Calculated properties

tetra-auricupride (AuCu), under biaxial strain of +0.5% in the (001) plane by DFT-PBEsol -> a-axis length 2.855 Å, cell parameter along the c axis 3.494 Å, theoretical density 15.19 g cm⁻³, average nearest-neighbour interatomic distance 2.670 Å, shortest Au–neighbor distance in the first coordination shell 2.670 Å, maximum first-shell Au–neighbour separation r_max 2.855 Å; vs experiment: unstrained AuCu (tetra-auricupride, P4/mmm): density = 15.03 g/cm³; unstrained AuCu (P4/mmm): a = 2.8, c = 3.67 Å (diffraction)
Hf2Nb3N5 in R-3m, rhombohedral, P = 20 GPa by DFT-PBEsol -> a-axis length 3.072 Å, cell parameter along the c axis 37.54 Å, theoretical density 11.46 g cm⁻³, average nearest-neighbour interatomic distance 2.166 Å
Ru2IrNi in P3m1, trigonal by DFT-PBEsol -> a-axis length 2.678 Å, cell parameter along the c axis 8.318 Å, theoretical density 14.56 g cm⁻³, average nearest-neighbour interatomic distance 2.564 Å
hcp yttrium in P63/mmc, hexagonal by DFT-PBEsol -> a-axis length 3.593 Å, cell parameter along the c axis 5.592 Å, theoretical density 4.722 g cm⁻³, average nearest-neighbour interatomic distance 3.482 Å, shortest Y–neighbor distance in the first coordination shell 3.482 Å, maximum first-shell Y–neighbour separation r_max 3.593 Å; vs experiment: a = 3.663, c = 5.815 Å (diffraction), density = 4.469 g/cm³ (293 K)
CoCuAl2 in P3m1, trigonal by DFT-PBEsol -> a-axis length 2.715 Å, cell parameter along the c axis 24.45 Å, theoretical density 5.632 g cm⁻³, average nearest-neighbour interatomic distance 2.475 Å
beta-trisilicon tetranitride, P63/m before relaxation by DFT-PBEsol -> a-axis length 7.627 Å, cell parameter along the c axis 2.911 Å, theoretical density 3.177 g cm⁻³, average nearest-neighbour interatomic distance 1.737 Å, smallest separation between any silicon atom and another atom 1.734 Å; vs experiment: a = 7.595, c = 2.902 Å (β, X-ray diffraction), density = 3200 kg/m³ (β)
ordered Hf0.5Zr0.5O2 in Pmmn, orthorhombic by DFT-PBEsol -> a-axis length 3.569 Å, unit-cell parameter b 3.569 Å, cell parameter along the c axis 10.31 Å
Na2La2Si3O10 in I4/mmm, tetragonal, under biaxial strain of -2.4% in the (001) plane by DFT (r2SCAN) -> a-axis length 3.443 Å, cell parameter along the c axis 29.99 Å, theoretical density 5.307 g cm⁻³, average nearest-neighbour interatomic distance 1.877 Å, shortest Na–neighbor distance in the first coordination shell 2.300 Å, maximum first-shell Na–neighbour separation r_max 2.452 Å
ordered In0.5Ga0.5N in P3m1, trigonal by DFT-PBE -> a-axis length 3.398 Å, cell parameter along the c axis 11.12 Å
HT-lithium cobalt dioxide by DFT-PBEsol -> a-axis length 2.815 Å, cell parameter along the c axis 13.80 Å, theoretical density 5.148 g cm⁻³, average nearest-neighbour interatomic distance 1.951 Å, mean Li–neighbor distance (6 nearest neighbors) 2.082 Å; vs experiment: a = 2.816, c = 14.08 Å (powder X-ray diffraction), density = 5.2 g/cm³ (α-NaFeO2 type, theoretical (fully dense) value)
alpha-quartz silicon(IV) oxide in P3121, trigonal, under biaxial strain of -1.5% in the (0001) plane by DFT-PBEsol -> a-axis length 4.884 Å, cell parameter along the c axis 5.467 Å, theoretical density 2.650 g cm⁻³, average nearest-neighbour interatomic distance 1.620 Å, shortest O–neighbor distance in the first coordination shell 1.620 Å, maximum first-shell O–neighbour separation r_max 1.625 Å; vs experiment: unstrained SiO2 (quartz (low), P3121): density = 2.66 g/cm³ (X-ray density); unstrained SiO2 (quartz, P3121): a = 4.91, c = 5.394 Å
RuIr, (110) film, about 8 Å thick ({100} on the underlying cubic axes) by DFT-PBEsol -> a-axis length 3.790 Å, unit-cell parameter b 3.802 Å, average nearest-neighbour interatomic distance 2.579 Å, thickness d from the bottommost to the topmost atom 5.542 Å